Calculated properties

We ran the Bethe-Salpeter equation (on r2SCAN's bands) on CaLu<sub>2</sub>O<sub>4</sub> (space group No. 227) (gap: HSE06) and found that its BSE binding energy of the lowest singlet exciton is 0.479 eV, its energy of the first bright exciton relative to the lowest singlet exciton is 0.000 meV, its total oscillator strength of the first bright excitonic transition is 2.98 per nm³ and its oscillator strength of the first bright exciton along its strongest polarization direction is 3.0 per nm³. We ran DFT (PBEsol) on ordered Na<sub>0.5</sub>Li<sub>2.5</sub>Sb (space group No. 156) and found that its V/N is 20.9 Å^3/atom. We ran PBEsol, quasi-harmonic to first order on Ho<sub>2</sub>O<sub>2</sub>(CN<sub>2</sub>) (space group No. 164) and found that its average linear thermal expansion coefficient from 300 to 1000 K calculated with PBEsol is 8.9 ×10⁻⁶ K⁻¹, its average linear thermal expansion coefficient at 300 K (PBEsol) is 7.9 ×10⁻⁶ K⁻¹ and its mode-averaged Grüneisen parameter at 300 K calculated with the PBEsol functional is 1.40. When Cs2RbGaF6 (space group Fm-3m) is calculated with DFT (r2SCAN), the mass density is 4.63 g/cm^3, the signed distance to the hull of all other phases (positive above) is -20 meV atom⁻¹ and the atomisation energy per atom is 4.09 eV per atom. As measured, PbF2 (Fm-3m) has a bulk modulus of 64 GPa (neutron diffraction under pressure). When cubic PbF<sub>2</sub> is calculated with DFT (PBEsol), the bulk modulus B<sub>0</sub> is 77 GPa. When NH<sub>4</sub>Br (space group No. 215) is calculated with the Bethe-Salpeter equation (on r2SCAN's bands), the BSE binding energy of the lowest singlet exciton is 0.553 eV, the energy of the first bright exciton relative to the lowest singlet exciton is 0.000 meV and the total oscillator strength of the first bright excitonic transition is 6.73 per nm³. We ran derived from the RPA on formation and cohesion (on PBEsol's orbitals) on YCo<sub>2</sub>Si<sub>2</sub> (space group No. 139) and found that its mass-specific heat of formation −ΔH<sub>f</sub>/m from the RPA is 1.421 kJ/g. We ran r2SCAN+rVV10 on SrCd<sub>2</sub>SbAs (space group No. 11) and found that its electron density-of-states effective mass is 0.41 m_0, its lightest principal electron mass is 0.11 m_0, its heaviest principal electron mass is 2.31 m_0, its splitting between the lowest and next conduction bands at the conduction band minimum is 0.59 eV, its DOS effective mass m<sub>d</sub>* for holes is 0.31 m_0 and its m<sub>h</sub>* along the lightest direction is 0.10 m_0. When an atomically thin sheet of 3R-MoS<sub>2</sub> (2 layers thick) is calculated with PBE+D3(BJ), the cleaving energy is 0.55 J/m2. When Cs₃AuTe₂ (space group R-3c, rhombohedral) is calculated with r2SCAN+rVV10, the computed electronic band gap is 2.25 eV. When CaIrCd<sub>2</sub> (space group No. 63) is calculated with DFT (r2SCAN), the mass density is 8.71 g/cm^3, the atomisation energy per atom is 3.12 eV per atom and the DOS at E<sub>F</sub> is 0.36 per eV per atom. When Pt3Sn (Pm-3m) is measured, a = 3.993 Å (ordered Cu3Au type). We ran DFT (PBEsol) on L12 Pt3Sn (space group Pm-3m) and found that its cell length a is 4.007 Å, its mass density is 18.18 g/cm^3 and its avg. NN distance r<sub>NN</sub> is 2.833 Å.